Computed values

[r2SCAN] LiBa2CoH6 [P-3m1]: ΔE_hull = 25 meV per atom, atomization energy per atom = 2.98 eV atom⁻¹, volumetric mass density = 4.56 g cm⁻³
[r²SCAN+rVV10] C₅H₉Al₃FN₂O₁₂P₃ [P1̄, #2]: calculated electronic band gap = 4.9 eV
[r²SCAN+U] Rb₃Ac₃PuO₈ [R3̄m, #166]: Pu–O nearest-neighbor distance = 2.28 angstrom, Ac–O nearest-neighbor distance = 2.51 angstrom, Rb–O nearest-neighbor distance = 3.01 angstrom
[the study of a defect (r²SCAN, against HSE06's band edges)] NaRhS2 [P-3m1], interstitial H: E_form (mid-gap Fermi level, growth conditions favoring the defect) = 1.91 eV
[r²SCAN with HSE06 band edges] LiNbO3-type magnesium titanium trioxide, Cl(O) defect, growth conditions giving the lowest defect formation energy (remark: further charges may be stable): E_form (EF at midgap) = 0.94 eV
[r2SCAN] YbMgF₄ [C2/c, #15]: intraband plasma frequency = 0.85 eV, RMS Fermi velocity = 1.32 ×10⁵ m/s, interconnect figure of merit ρλ = 240 ×10⁻¹⁶ Ω m², plasma frequency along the direction where it is lowest = 0.84 eV, ħω_p (max) = 0.86 eV, product of resistivity and electron mean free path along the most favourable axis = 229 ×10⁻¹⁶ Ω m²
[HSE06] scheelite strontium tungsten oxide, O 1s core level: binding energy EB (E_VBM = 0) = 526.62 eV
[r²SCAN+rVV10] P4mm PbTiO3(100) on P21/c SrNb2O6(011): separation work = 1.21 J/m^2, shortest nearest-neighbor distance across the interface = 1.89 angstrom, interface dipole (ID) = 1.19 eV
[SCAN+rVV10] Fe5Pt3 [I4/mmm] (remark: doubtful: it includes the strain energy of another functional's geometry): ΔHf = -0.3 eV atom⁻¹
[r²SCAN+rVV10] Pt(001) on top of ZnO(101̄0) (wurtzite type): vertical distance across the interface = 1.96 angstrom
[MS1] wurtzite H₄NF, at a pressure of 6 GPa: calculated electronic band gap = 6.8 eV
[r2SCAN] CaPdZn [Pnma]: elastic tensor component C11 = 102 GPa, elastic tensor component C12 = 42.4 GPa, elastic tensor component C13 = 51.0 GPa, elastic tensor component C22 = 108 GPa, elastic tensor component C23 = 75.1 GPa, elastic tensor component C33 = 103 GPa
[r²SCAN0] Mo2SSeTe2 [P3m1]: calculated electronic band gap = 1.4 eV
[PBEsol+DMFT] Ti₄N [Pm3̄m, #221]: max. long-lived d moment (PM state) = 0.369 Bohr magnetons, highest instantaneous on-site magnetic moment of the d electrons = 1.717 Bohr magnetons, quasiparticle mass renormalisation = 1.278
[r²SCAN with spin–orbit coupling] Y₂CBr₂ [R3̄m, #166]: valence-band spin splitting = 0.00 meV, VB spin-splitting coefficient α = 0.00 eV Å, spin-orbit-induced spin splitting in the conduction band = 0.00 meV, conduction-band spin-splitting constant α = 0.00 eV Å
[PBEsol+DMFT] TiRhCoSn [F-43m], (110) surface, 6.5 Å film (remark: not the ground state): max. long-lived d moment (PM state) = 0.388 Bohr magnetons, highest instantaneous on-site magnetic moment of the d electrons = 1.598 Bohr magnetons, quasiparticle mass renormalisation = 1.416
[HSE06+D3(BJ)] CH₇P₇O₄ [Pc, #7], at a pressure of 3 GPa: calculated smallest direct gap = 2.060 eV
[r2SCAN] CaIn6Ga2 [C2/m]: spectral width of the indefinite-permittivity range = 0.00 eV, mean imaginary part of the interband dielectric function from 800 to 2500 nm = 82
[HSE06] Zn₃Ni₃₆VO₄₀ [P1̄, #2]: cell volume per atom = 9 Å3/atom
[r2SCAN] Pd₇Se₄ [P2₁2₁2, #18]: shear modulus = 28.9 GPa, Young's modulus (Y) = 80.1 GPa, Poisson ratio (ν) = 0.39, volumetric mass density = 9.12 g cm⁻³, hydrostatic bulk modulus = 112 GPa, Ranganathan–Ostoja-Starzewski anisotropy index = 1.1 [experiment: density = 9.39 g/cm³ (annealed at 405 C)]
[derived from diffusion Monte Carlo on cohesion (with LDA's fixed nodes) and from the RPA on formation and cohesion (on r²SCAN's orbitals)] SrSi₆N₈ [Imm2, #44]: amount by which the random phase approximation underestimates the cohesive energy = 0.23 eV atom⁻¹
[r²SCAN+rVV10] MgHgSe₂ [C2/m, #12]: K/G = 1.93, speed of longitudinal sound waves = 2.95 km/s, transverse wave speed cT = 1.63 km/s, average sound velocity = 1.82 km/s, Debye characteristic temperature = 187 K, minimal lattice thermal conductivity (k_min) = 0.41 W m⁻¹ K⁻¹
[HISS] PtSe₂ (platinum(IV) selenide) [Pa3̄, #205]: cell volume per atom = 19 Å3/atom [experiment: PtSe2 (P-3m1): volume = 20.18 Å³/atom (diffraction)]
[r²SCAN+DMFT at 600 K with a fixed double counting] Ti₃Mn [Immm, #71]: percentage of magnetic-ion-derived states at the poorer edge of the DMFT gap Eg, reported as 0 if Eg is zero or set by a wide band = 0.00 %, average long-lived magnetic moment of the Mn atoms from DMFT = 0.08 Bohr magnetons